- CsCl (CsCl type, Pm-3m, Z = 1, derived from density): unit cell volume (measured) 70 Å³
- KPb2(CO3)2F (P63/mmc, 24 atoms per cell): unit cell volume (measured) 339 Å³
- NaH8OsC3N2Cl5O2 (P-1, 44 atoms per cell, 100 K, diffraction): unit cell volume (measured) 597 Å³
- ZnS (P63mc, 4 atoms per cell, powder, X-ray diffraction): unit cell volume (measured) 79 Å³